First-principles data

In the lab, unstrained ZnS (P63mc) shows a volume of 19.81 Å³/atom (diffraction). At the PET-OMat-S (machine-learned potential) level, wurtzite ZnS in P6_3mc (+1.6% biaxial strain in the (0001) plane) shows an atomic volume of 20.7 A^3/atom. At the r2SCAN+rVV10 level, InRhTe2 in P-3m1 shows a net magnetic moment μ of 0.00 Bohr magnetons per atom. According to PBEsol barriers and modes in the five-frequency model, Sb impurity in Cu at 350 °C and −1.5 GPa (remark: positive pressure is hydrostatic tension) has a log10 of the solute diffusion coefficient in cm²/s of -16.53. At the r2SCAN, averaged at 300 K level, Zn2PtTe2I4 in P-3m1 shows an average hole effective mass of 1.08 m0.